When Cl1 H1 S1 Tl2 (space group P4mm) is calculated with LDA (remark: without LO-TO splitting), the highest zone-center phonon frequency is 2439 cm⁻¹.
In experiments on ZnCO3 (R-3c), the highest zone-centre phonon is 1408 cm⁻¹ (powder, Raman). When ZnCO3 (zinc carbonate) (space group Pnma) is calculated with r2SCAN (remark: without LO-TO splitting), the highest zone-center phonon frequency is 1534 cm⁻¹.
When the yttrium indium aluminum nitride YInAl2N4 (space group I-4) (+4.5% biaxial strain parallel to (001)) is calculated with PET-OMAD-S+D3(BJ) (machine-learned potential) (remark: without LO-TO splitting), the highest zone-center phonon frequency is 680 cm⁻¹.
We ran r2SCAN+D3(BJ) on the tantalum niobium vanadium sulfide Ta2NbVS8 (space group Pmm2) (remark: without LO-TO splitting) and found that its highest zone-center phonon frequency is 404 cm⁻¹.
We ran r2SCAN on YAlIrO6 (space group P-31c) (remark: without LO-TO splitting) and found that its highest zone-center phonon frequency is 757 cm⁻¹.
When Ag2Se (silver selenide) (space group Pnma) is calculated with PBEsol (remark: without LO-TO splitting), the highest zone-center phonon frequency is 175 cm⁻¹.
When NbTaMo4 intermetallic (space group Cmmm) is calculated with PBEsol (remark: without LO-TO splitting), the highest zone-center phonon frequency is 271 cm⁻¹.
As measured, Rb2MnF6 (Fm-3m) has a highest zone-centre phonon of 630 cm⁻¹ (powder, infrared absorption in Nujol mull). When hexagonal rubidium hexafluoromanganate(IV) is calculated with r2SCAN+U (remark: without LO-TO splitting), the highest zone-center phonon frequency is 665 cm⁻¹.
We ran HISS on TaAgZnIn intermetallic (space group P4mm) (fixed ZrAgZnIn cell) (remark: without LO-TO splitting) and found that its highest zone-center phonon frequency is 177 cm⁻¹.
We ran SevenNet-l3i5 (machine-learned potential) on the sodium indium oxide Na5InO4 (space group P2/m) (remark: without LO-TO splitting) and found that its highest zone-center phonon frequency is 460 cm⁻¹.
We ran PBEsol on zinc-blende MgSe (space group F-43m) (remark: without LO-TO splitting) and found that its highest zone-center phonon frequency is 271 cm⁻¹.
When B4 N3 P1 (space group Pm) is calculated with PET-MAD-S 1.6+D3(BJ) (machine-learned potential) (remark: without LO-TO splitting), the highest zone-center phonon frequency is 1116 cm⁻¹.
We ran r2SCAN on Cu2SO4 (space group C2/c) (remark: without LO-TO splitting) and found that its highest zone-center phonon frequency is 1125 cm⁻¹.
We ran PBEsol on PtF3 (platinum trifluoride) (space group R-3c) (remark: without LO-TO splitting) and found that its highest zone-center phonon frequency is 513 cm⁻¹.
We ran r2SCAN on BaAl2Se4 (space group I4/m) (on the lattice of BaFe2Se4) (remark: without LO-TO splitting) and found that its highest zone-center phonon frequency is 527 cm⁻¹.
We ran r2SCAN+D3(BJ) on S5 Se1 Sn3 (space group R3) (uniaxially strained by -1.5% along [11-20]) (remark: without LO-TO splitting) and found that its highest zone-center phonon frequency is 340 cm⁻¹.
When Fe3Pt4Al intermetallic (space group Pmmm) is calculated with PBEsol (remark: without LO-TO splitting), the highest zone-center phonon frequency is 268 cm⁻¹.
When the magnesium mercury telluride MgHgTe2 (space group P3m1) is calculated with r2SCAN+rVV10 (remark: without LO-TO splitting), the highest zone-center phonon frequency is 248 cm⁻¹.
When C1 Ge3 Si2 (space group Imm2) is calculated with PBEsol (remark: without LO-TO splitting), the highest zone-center phonon frequency is 644 cm⁻¹.
We ran r2SCAN on NdN (neodymium nitride) (space group P63mc) (remark: without LO-TO splitting) and found that its highest zone-center phonon frequency is 409 cm⁻¹.
When S3 Se1 Te1 Zn5 (space group Imm2) is calculated with PET-OMAD-S (machine-learned potential) (remark: without LO-TO splitting), the highest zone-center phonon frequency is 310 cm⁻¹.
When YSc2InN (space group P4/mmm) (+1.5% uniaxial strain along [110], other dimensions held) is calculated with HSE06 (remark: without LO-TO splitting), the highest zone-center phonon frequency is 474 cm⁻¹.
When the sodium cesium niobium oxide Na2CsNbO4 (space group I-42m) (-1% biaxial strain parallel to (001)) is calculated with HISS (remark: without LO-TO splitting), the highest zone-center phonon frequency is 858 cm⁻¹.
We ran r2SCAN on the bismuth indium niobium oxide Bi2InNbO7 (space group Imma) (remark: has imaginary modes; without LO-TO splitting) and found that its highest zone-center phonon frequency is 869 cm⁻¹.